DFT results

Formula, Symmetry, System, Theory, Average volume per atom [Å³/atom], experimental value
Pb₂HfSnO₆, "R3, No. 146", -, DFT-PBEsol, 17, -
CsCoHP₃O₁₀, "C2, No. 5", -, r²SCAN+U, 15, -
SnP2Se6, R3, -, r²SCAN+rVV10, 26, -
Zr₆NbRh₂, "C2/m, No. 12", -, DFT (r2SCAN), 20, -
CaCrBr₆, "R3̄, No. 148", -, BEEF-vdW, 31, -
La₃Fe₂Sn₇, "Cmmm, No. 65", -, DFT (r2SCAN), 26, -
Te₂Se, "P6₃mc, No. 186", uniaxial strain ε = +3% along [11̄00], rVV10, 32, -
YHfFe2CGe2, Cm, at 7.5 GPa, SG4, 14, -
SnGeSeTe, "R3̄m, No. 166", "R3̄m site ordering, fraction of unlike pairs = 12%", DFT (r2SCAN), 27, -
Ta₃NbAs₄Se₄, "Pm, No. 6", -, BEEF-vdW, 20, -
dicobalt germanide (Co₂Ge), "P6̄2m, No. 189", -, MACE-MPA-0 (machine-learned potential), 12, -
Eu₂GaSi, "Amm2, No. 38", -, r²SCAN+rVV10, 26, -
CaHfV2O8, I-4, -, DFT (r2SCAN), 11, -
ordered WS₀.₂₅Te₁.₇₅, "P3m1, No. 156", -, rVV10, 25, -
GaHf3Zr3TaO16, P1, -, DFT (r2SCAN), 11, -
NdCoC₂, "Cc, No. 9", -, DFT (r2SCAN), 13, -
C₁₈H₁₃N₅, "P1̄, No. 2", -, r²SCAN+rVV10, 10, -
Nb7Mo5, Cmmm, -, DFT (r2SCAN), 17, -
TiP₂Se₆, "R3, No. 146", -, r²SCAN+rVV10, 26, -
Mg2Co2Al, Immm, -, DFT (r2SCAN), 15, -
platinum silicide (PtSi), "P4/nmm, No. 129", -, PET-OMat-S (machine-learned potential), 15, PtSi (Pnma): volume 14.79 Å³/atom (diffraction)
BaSnGe3O9, P-6c2, -, DFT (r2SCAN), 15, volume 15.04 Å³/atom (diffraction)
scandium(III) selenide (Sc₂Se₃), "P2₁/m, No. 11", -, hybrid DFT (HSE06), 25, -
marcasite lithium superoxide, -, -, DFT (r2SCAN), 9, volume 9.61 Å³/atom (diffraction)
W₂Rh₉Cu, "P4/mmm, No. 123", -, DFT (r2SCAN), 14, -
BaSr₂CrF₈, "P1̄, No. 2", -, r²SCAN+U, 16, -
Sn3P4, P-43m, -, DFT (r2SCAN), 25, -
Li2MgGeSe4, I-4, -, PET-OMat-S+D3(BJ) (machine-learned potential), 24, -
Eu₆NbO₁₂, "R3̄, No. 148", -, DFT (r2SCAN), 14, -
Ge4Sn3C, Pm, -, DFT-PBEsol, 24, -
BaCu₂SiSe₂Te₂, "C2, No. 5", -, DFT-PBEsol, 26, -
Hf3SiO8, C2, -, DFT (r2SCAN), 11, -